Calculated properties

Task: estimate the GFN1-xTB (tight binding) result for cubic BAs (at 8 GPa).
Answer: volume 12.5 Å3/atom
Measurements on BAs (F-43m) at ambient pressure find a volume of 13.63 Å³/atom (diffraction).

Q: What does DD-r2SCANH with spin-orbit coupling give for TeO3 (space group Fd-3m, #227)?
A: The theoretical band gap is 3.69 eV.
In the lab, TeO3 (R-3c) shows an optical gap of 3.1 eV (at an unstated temperature, by diffuse reflectance).